[HSE06] ordered PuSe₀.₂₅S₀.₇₅ (#221), +2.4% biaxial strain in (001), no Poisson relaxation: calculated band gap Eg = 0.00 eV
[r2SCAN] Al₃Sc₂SiGe (#1): calculated band gap Eg = 0.00 eV
[HSE06] Mn₄GeSe₈ (#166): calculated band gap Eg = 0.00 eV
[HSE06] Ag₅SbO₄ (#12): calculated band gap Eg = 0.00 eV
[rVV10] C₈H₈N₄O₂ (#14), external pressure of 0.5 GPa: calculated band gap Eg = 4.15 eV
[r2SCAN+rVV10] C8H7BrO2Ru (P-1): calculated band gap Eg = 2.75 eV
[OFR2] PbPtCoU₂ (#26): calculated band gap Eg = 0.00 eV
[HISS] MoNa₂O₂Se₂ (#15), with the lattice vectors of Na₂MoO₂S₂ (remark: doubtful: it relaxed to a cell whose proportions differ from the given one's by over 8%): calculated band gap Eg = 2.24 eV
[HSE06] BiPd₄P (#11): calculated band gap Eg = 0.00 eV
[HSE06] HgCa₂F₆ (#71): calculated band gap Eg = 5.09 eV
[r2SCAN+rVV10] PaOBr3 (C2/m): calculated band gap Eg = 2.06 eV
[HSE06] TiScNO₂ (#24): calculated band gap Eg = 2.52 eV
[PBEsol+DMFT] 1T-NbS2 (P-3m1), at 2 GPa: calculated band gap Eg = 0.00 eV; vs lab value: NbS2 (P63/mmc) at ambient pressure: band gap = 0 eV (a metal, no gap)
[AM05] K2ReF6 (P-3m1): calculated band gap Eg = 1.40 eV
[r2SCAN+SOC] In₃PAsSb (#8): calculated band gap Eg = 0.00 eV
[HSE06] CaSc2S4 (Cmcm): calculated band gap Eg = 1.76 eV